DFT results

Formula & Symmetry & System & Method & V/N [Å³ per atom] & lab value \\
\hline
InAl5P2Sb4 & Cm & - & PBEsol & 26.9 & - \\
Hf3Ir2Sn3 & P-62m & - & r2SCAN & 19.8 & - \\
Sr$_5$CaCd$_4$ & P4/mmm, tetragonal & (001) biaxial strain, ε = +1% & r2SCAN & 36.5 & - \\
CsCN & R3m, rhombohedral & - & SevenNet-l3i5 (machine-learned potential) & 26.1 & - \\
half-Heusler TaPtGa & - & - & r2SCAN & 18.2 & - \\
MgZnPb$_6$S$_6$Se$_2$ & Imm2, orthorhombic & - & SevenNet-0 (machine-learned potential) & 25.7 & - \\
Ti2Cd & P63/mmc & - & HSE06 & 18.5 & Ti2Cd (I4/mmm): volume = 18.36 Å³/atom (diffraction) \\
MgZnSSe & R3m, rhombohedral & (10-10) biaxial strain, ε = -1.5% & LDA & 21.7 & - \\
SrPt$_2$Au$_3$ & P6/mmm, hexagonal & - & PBEsol & 19.7 & - \\
Au2MnGeS4 & I-4 & - & HSE06 & 21.9 & - \\
SrCa$_4$CdSe$_6$ & C2/m, monoclinic & - & HISS+SOC & 26.4 & - \\
Ca$_2$Pt$_2$In & C2/c, monoclinic & (100) biaxial strain, ε = +1% & SevenNet-0 (machine-learned potential) & 23.6 & - \\
In$_4$Co & Ibam, orthorhombic & - & PBEsol & 21.6 & - \\
La$_3$Zn$_2$As$_6$ & C2/m, monoclinic & - & r2SCAN & 23.3 & - \\
Ca$_2$MgN$_6$C$_6$O$_6$ & R-3, rhombohedral & - & HISS & 10.0 & - \\
BaAgGa & P4/nmm, tetragonal & - & SOGGA & 26.9 & - \\